Calculated properties

DFT-r2SCAN gives Pt₅Pd₄Rh₂ [C2/m] a shear modulus of 79.7 GPa, a Young's modulus E of 214 GPa, a negative ratio of transverse to axial strain of 0.34, a D_calc of 16.2 g/cm^3, a B of 224 GPa and a universal anisotropic index of 1.0.
DFT (LDA) predicts that Cu₂PdSc₈ [C2/m] has an electronic DOS in a window of about ±0.4 eV centered on the Fermi energy of 1.059 states/eV per atom.
r²SCAN+rVV10 predicts that Al₂SrTe₄ [P4/nbm] (absolute temperature 600 K) has a median free path ℓ of the phonons that carry heat of 13 nm, a median group speed of heat-conducting phonon modes of 1.8 km s⁻¹ and a median relaxation time of heat-carrying phonons of 6.5 ps.
DFT-r2SCAN predicts that GaPdIrTi [I4̄m2] has a D(EF) of 0.15 per eV per atom.
r²SCAN+rVV10 predicts that GeIr₂O₆ [C2/m] has an average volume per atom of 10 Å³/atom.
r²SCAN+rVV10 gives Ba₇SbSe₅ [Cmcm] an elastic constant C11 of 62.7 GPa, an elastic constant C12 of 26.7 GPa, an elastic constant C13 of 19.4 GPa, an elastic constant C22 of 50.5 GPa, an elastic constant C23 of 23.4 GPa and an elastic constant C33 of 54.8 GPa.
DFT-r2SCAN predicts that ordered In₀.₅Ga₀.₅N [P3m1] has a lattice parameter along the a axis of 3.365 Å, a cell parameter along the c axis of 5.510 Å, a D_calc of 6.532 g/cm^3, an avg. NN distance rNN of 1.998 Å, a shortest center-to-vertex distance in the In coordination polyhedron of 2.107 Å and a longest center-to-vertex distance in the In coordination polyhedron of 2.178 Å.
DFT-r2SCAN predicts that a defect pair of a P dopant on a Si site and a F dopant on an O site in disilicon dinitride oxide (Si₂N₂O) [Cmc2₁] (remark: some electrons of F_O–P_Si(-4) may be the host's own; F_O–P_Si(-4) may not be converged) has a transition level ε(2-/4-) measured from the VBM of 5.23 eV.
DFT (LDA) predicts that Ir₄N [Pm3̄m] has an average volume per atom of 13 Å³/atom.
DFT-r2SCAN predicts that Rh substituting for Ag in L12 Pt3Ag [Pm-3m] (1 in 8) has an electronic DOS in a window of about ±0.4 eV centered on the Fermi energy of 0.930 states/eV per atom.
DFT-r2SCAN predicts that dicalcium silicate (Ca₂SiO₄) [P2₁/c] has a bulk modulus K of 96 GPa. Experiment gives Ca2SiO4 (P21/c) a bulk modulus of 103 GPa (powder).
r²SCAN with HSE06 band edges predicts that BP (110) covered by V₃Si (remark: this method failed a lab check: a barrier's change between two contacts on one III–V crystal; this method failed a lab check: a barrier's change between two nitrides or other such compounds on Si or Ge) has a Schottky barrier Φn of 1.30 eV and a Schottky barrier Φp of 0.65 eV.
DFT-r2SCAN gives Mn₂CoS₄ [Fd3̄m] a ħω_p of 2.14 eV, a root-mean-square Fermi velocity of 3.12 ×10⁵ m/s, a ρλ of 35.9 ×10⁻¹⁶ Ω m² and a charge-current spin polarization Pj of 100 %.
DFT-r2SCAN predicts that Ac₂IF₅ [Immm] has a VB1–VB2 splitting of 0.17 eV.
DFT-r2SCAN gives Pt₄ZrLa₂Ge₃ [P4̄m2] an average Bader volume per La atom of 21.3 Å³, an average Bader volume per Zr atom of 14.6 Å³, an average Bader volume per Pt atom of 23.9 Å³ and an average Bader volume per Ge atom of 16.5 Å³.
PBEsol + spin-orbit coupling gives SnTa₃ [Pm3̄n] a phonon energy ħω below which 50% of the resistivity ρ(77 K) arises of 9.4 meV.
DFT-PBEsol gives SnCaBa₂Se₃S [Pm] a minimum optical phonon frequency ω_min at the Γ point (imaginary modes negative) of 45.48 cm-1.
DFT-r2SCAN gives Cu16Zn7FeSn8S32 [I-4] (remark: the magnetic order is undecided) a largest local moment of 3.21 μ_B, a magnetic polarization J of 0.04 T and an energetic preference for ferromagnetism over the lowest-lying alternative ordering of -1 meV per magnetic atom.
DFT-r2SCAN gives beta-AlGaO₃ a pressure coefficient of the band gap dE_g/dP of 40.5 meV/GPa, a calculated V(dE_g/dV) of -7.80 eV, a calculated dE_g^dir/d ln V of -7.54 eV and a B of 192 GPa.
r²SCAN+rVV10 gives the (010) BiAgBaTe₃ surface [P2₁/m] (4.5 Å slab) a surface energy γ of 0.5 J/m^2.
DFT-r2SCAN gives BaGeAs₂O₈ [C2/m] an ion-clamped dielectric constant of 3.11, an ionic permittivity of 6.93, an index of refraction of 1.76, a birefringence Δn of 0.035, a reflectance R (hν < Eg) of 0.076 and an electronic polarisability of 16.6 Å³ per formula unit.
HLE16 predicts that a (001) thin film of BiLaO₄ (about 10 Å thick, orientation given in the ordered crystal's axes, with selenium in place of the outermost oxygen) has an ionisation energy of 6.9 eV.
DFT-r2SCAN gives Y₃La [R3̄m] a shear modulus of 22.2 GPa, a Young's modulus E of 54.9 GPa, a negative ratio of transverse to axial strain of 0.24, a D_calc of 4.81 g/cm^3, a B of 35.1 GPa and a universal anisotropic index of 0.29.
DFT-HSE06 gives YLaCs₂Se₄ [P3̄m1] a calculated Eg of 2.8 eV.
SOGGA predicts that 9R-zinc sulfide has a calculated minimum direct band gap of 2.180 eV. In experiments on ZnS (zincblende, F-43m), the band gap is 3.8 eV (direct).
r²SCAN+rVV10 shifted to the HSE06 gap gives CuCsSe₄ [P2₁2₁2₁] a static index of refraction (electronic only) of 2.70, an ion-clamped dielectric constant of 7.27, an index of refraction n for 589 nm light of 3.40, a Δn (long-wavelength limit) of 0.755, a birefringence at 589 nm of 1.663 and a direct absorption edge (α = 1 μm⁻¹) of 2.00 eV.
r²SCAN and r²SCAN+rVV10 predicts that As₂Te₃O₁₁ [P1̄] has an ion-clamped dielectric constant of 3.97, an ionic permittivity of 12.7, an index of refraction of 1.99, a birefringence Δn of 0.350, a reflectance R (hν < Eg) of 0.110 and an electronic polarisability of 27.5 Å³ per formula unit.
r²SCAN+rVV10 shifted to the HSE06 gap predicts that GaInZnTeSe₃ [P1] has a static index of refraction (electronic only) of 2.68, an ion-clamped dielectric constant of 7.19, an index of refraction n for 589 nm light of 3.02, a Δn (long-wavelength limit) of 0.032, a birefringence at 589 nm of 0.109 and a direct absorption edge (α = 1 μm⁻¹) of 2.14 eV.
r²SCAN+U predicts that CoK₂F₆ [Fm3̄m] has a B/G of 2.10, a longitudinal sound velocity of 3.57 km s⁻¹, a shear-wave speed cs of 1.93 km s⁻¹, a mean acoustic wave velocity of 2.15 km s⁻¹, a θD of 262 K and a minimum lattice thermal conductivity κ_min of 0.69 W/mK.
DFT-r2SCAN gives Zn₄ZrSr [P6/mmm] a calculated Eg of 0.0 eV.
DFT-r2SCAN predicts that CuYSi₃ [P2/m] has a CIELAB lightness of 79, a CIE 1976 a* coordinate of -1, a b* (CIELAB color) of 3 and a CIELAB chroma C* of 3.
DFT-HSE06 predicts that ordered BeSnAs₀.₅P₁.₅ [C2] has a calculated direct band gap of 1.62 eV and a calculated band gap with SOC of 1.45 eV.